compound  space group  system  theory  remark  result  expt.
Gd3Ga5O12 garnet  -  -  r2SCANh  -  a 12.349 angstrom  a = 12.383 Å (cubic, single crystal)
FeTaTe2  P21/c  -  r2SCAN+rVV10  -  N(EF) including spin-orbit coupling 0.22 per eV per atom  -
wolframite-type gallium tantalate  -  Mg incorporated on the Ga sublattice  r2SCAN with HSE06 band edges  -  zero-phonon energy for electron capture at a centre of charge 0 4.22 eV; relaxation energy E_rel (electron capture, initial charge 0) 1.27 eV; mean phonon energy Eph for capture of an electron by the 0 charge state 57 meV; lower bound to the Huang-Rhys S factor for electron capture at a centre in charge state 0 22.2; classical electron capture barrier ΔEb (initial charge 0) 1.72 eV; luminescence band maximum for radiative capture of an electron by the defect with charge 0 2.96 eV  -
Ba4Al5(10-11) slab  P63/mmc, No. 194  outermost layer Ba, subsurface Ba  DFT-r2SCAN  -  work function φ 2.19 eV  -
Ag2Ni2PtO6  C2/m, No. 12  -  DFT-HSE06  -  theoretical band gap 0.00 eV  -
Y2Ir2Ag  Immm, No. 71  -  DFT-r2SCAN  -  plasma energy ħω_p 4.10 eV; root-mean-square Fermi velocity 5.25 ×10⁵ m/s; λ × ρ0 16.5 ×10⁻¹⁶ Ω m²; minimum plasma frequency 3.72 eV; maximum plasma energy ħω_p 4.72 eV; best-axis ρλ 13.0 ×10⁻¹⁶ Ω m²  -
bilayer with WSeTe on top of ZrSeS  -  -  r2SCAN+rVV10 with HSE06 band edges  unreliable, as it has next to no gap  conduction band offset ΔEc (positive if lower in the bottom layer) 1.38 eV  -
Mg2Sc2Hf  I4/mmm  -  PET-MAD-S 1.6 (machine-learned potential)  -  bulk elastic modulus 51 GPa  -
MoCr2C  Cmcm, No. 63  -  DFT-r2SCAN  -  bulk elastic modulus 321 GPa  -
YMn2AlC  Cmcm, No. 63  -  DFT-r2SCAN  -  cell volume per atom 15.3 Å³/atom  -
HfCo6Zn5  Cmmm  -  DFT-r2SCAN  -  average Hf Bader charge 1.42 e; average Co Bader charge -0.28 e; average Zn Bader charge 0.05 e  -
C14H15ClN2  P21, No. 4  -  r2SCAN+rVV10  -  electric field gradient Vzz at Cl 34.7 ×10²¹ V/m²; EFG asymmetry parameter η at the Cl site 0.10; magnitude of e²qQ/h at the Cl site 68.5 MHz; highest zero-field quadrupole resonance frequency of the Cl nuclei 34.3 MHz  -
NbV5Ga6  P2/m, No. 10  -  DFT-r2SCAN  -  Nb-4d N(EF) per eV per Nb atom 0.51; V-3d N(EF) per eV per V atom 0.85; Ga-4s N(EF) per eV per Ga atom 0.028; Ga-4p N(EF) per eV per Ga atom 0.14  -
CaAgZnSn2  I-4m2, No. 119  -  DFT-r2SCAN  -  CIELAB lightness 76; CIELAB a* -1; b* -6; C* 7  -
Na2MgSiS4  I-42m, No. 121  -  DFT-HSE06  without LO-TO splitting  highest phonon wavenumber at q = 0 (without LO–TO splitting) 528 1/cm  -
RbBiCdTe3  P21/m  -  r2SCAN+rVV10  -  formation energy -0.65 eV per atom  -
YPd4As2  Cmmm, No. 65  -  DFT-r2SCAN  -  reflectance at a wavelength of 450 nm 47 %; reflectance at a wavelength of 550 nm 51 %; reflectance at a wavelength of 633 nm 54 %; reflectance at a wavelength of 650 nm 55 %  -
Sr9Cu2Zn4O14  C2/m, No. 12  Zn-on-Sr antisite, 4i site at (0.19, 0, 0.73), under the growth conditions most favorable for the defect  r2SCAN with HSE06 band edges  -  formation energy E_f of the defect with charge +2 for a Fermi level at the top of the valence band 1.10 eV; formation energy E_f of the defect with charge +1 for a Fermi level at the top of the valence band 0.28 eV; formation energy E_f of the defect with charge 0 for a Fermi level at the top of the valence band 1.19 eV; formation energy E_f of the defect with charge -1 for a Fermi level at the top of the valence band 4.67 eV; formation energy E_f of the defect with charge -2 for a Fermi level at the top of the valence band 8.20 eV  -
CsKO2Cl  Cm  on the lattice of CsRbO2Cl  LAK  -  electronic DOS in a window of about ±0.2 eV centered on the Fermi energy 1.842 states/eV per atom  -
L10 CrPt  P4/mmm, No. 123  -  DFT-PBEsol  -  total magnetic moment per atom 0.00 μ_B/atom  -
RbScGaF7  Immm, No. 71  -  DFT-r2SCAN  -  effective mass of electrons 0.66 m_e  -
CsNa2CrO4  I-42m, No. 121  -  r2SCAN+U shifted to the HSE06 gap  -  n(E ⊥ c) at 589 nm 1.81; RI at 589 nm (along c) 1.79  -
MgLiVO4  Cmcm, No. 63  under an applied pressure of 2.5 GPa  DFT-HSE06  -  theoretical smallest direct gap 5.371 eV  MgLiVO4 (Cmcm) at ambient pressure: band gap = 3.43 eV (powder, UV-Vis diffuse reflectance)
Na2NiH6  Fm-3m, No. 225  -  DFT-HSE06  -  electronic contribution to the dielectric constant 3.14; RI 1.77; linear birefringence 0.000; optical reflectivity at photon energies below Eg 0.078; high-frequency polarizability α∞ 8.65 Å³ per formula unit  -